Simulation summary

| compound | space group | theory | remark | result | experimental value |
|---|---|---|---|---|---|
| PtAuPb2 | P-3m1 | PET-OMat-S (machine-learned potential) | - | C11 67.63 GPa; C12 63.88 GPa; C13 58.17 GPa; C33 111.8 GPa; C44 17.07 GPa | - |
| α-Mg3Bi2 | P-3m1 | BLYP | from a calculation that gave no moduli | C11 54.6 GPa; C12 27.0 GPa; C13 13.8 GPa; C33 59.7 GPa; C44 5.0 GPa; C66 13.8 GPa | - |
| chromium(III) oxychloride | Pmmn | PBE | from a calculation that gave no moduli | C11 124 GPa; C12 20.7 GPa; C13 0.9 GPa; C33 2.5 GPa; C44 0.4 GPa; C66 39.0 GPa | - |
| ScPdPtSn | F-43m | PET-MAD-S 1.6 (machine-learned potential) | - | C11 116.3 GPa; C12 124.3 GPa; C44 57.47 GPa | - |
| rutile-type cobalt(II) fluoride | - | revTPSS | from a calculation that gave no moduli | C11 95.8 GPa; C12 115 GPa; C13 91.7 GPa; C33 198 GPa; C44 35.5 GPa; C66 83.8 GPa | - |
| FeGe(OH)6 | P1 | RPBE | in the model cell's axes, which needn't be the real crystal's | C11 109 GPa; C12 26.9 GPa; C13 31.0 GPa; C33 115 GPa; C44 33.1 GPa; C66 32.8 GPa | - |
| Hf2Nb5 | R-3m | MACE-MPA-0 (machine-learned potential) | - | C11 119.1 GPa; C12 149.7 GPa; C13 120.8 GPa; C33 130.3 GPa; C44 19.80 GPa | - |
| Pd3In2 | P-3m1 | PET-OMat-S (machine-learned potential) | - | C11 117.7 GPa; C12 103.9 GPa; C13 62.89 GPa; C33 181.8 GPa; C44 19.82 GPa | - |
| Mg7Si4O14(OH)2 | C2 | optB88-vdW | in the model cell's axes, which needn't be the real crystal's | C11 252 GPa; C12 64.2 GPa; C13 85.1 GPa; C33 275 GPa; C44 87.3 GPa; C66 82.8 GPa | - |
| Ba3NP | P63/mmc | PBEsol | doubtful: the cell is unstable against strain in DFT | C11 76.91 GPa; C12 18.82 GPa; C13 11.57 GPa; C33 83.11 GPa; C44 -19.49 GPa | - |
| Re3B | Cmcm | RPBE | from a calculation that gave no moduli | C11 568 GPa; C12 254 GPa; C13 250 GPa; C33 526 GPa; C44 -46.2 GPa; C66 225 GPa | - |
| ZnIn2GeO6 | P-3m1 | LDA | - | C11 178.3 GPa; C12 118.5 GPa; C13 68.62 GPa; C33 88.13 GPa; C44 -2.12 GPa | - |
| NiCuAl2 | P4/mmm | EAM (force field) | - | C11 121.2 GPa; C12 8.50 GPa; C13 66.52 GPa; C33 47.52 GPa; C44 55.83 GPa | - |
| D03 triiron aluminide | - | revPBE | - | C11 161 GPa; C12 148 GPa; C13 148 GPa | C11 = 171 GPa (298 K), C12 = 131 GPa (sound velocities) |
| YV2Sn2 | I4/mmm | PBEsol | doubtful: the cell is unstable against strain in DFT | C11 95.85 GPa; C12 119.9 GPa; C13 82.10 GPa; C33 197.6 GPa; C44 52.60 GPa | - |
| CsBrF2 | R-3m | r2SCAN | - | C11 20.84 GPa; C12 13.38 GPa; C13 11.08 GPa; C33 11.98 GPa; C44 -0.46 GPa | - |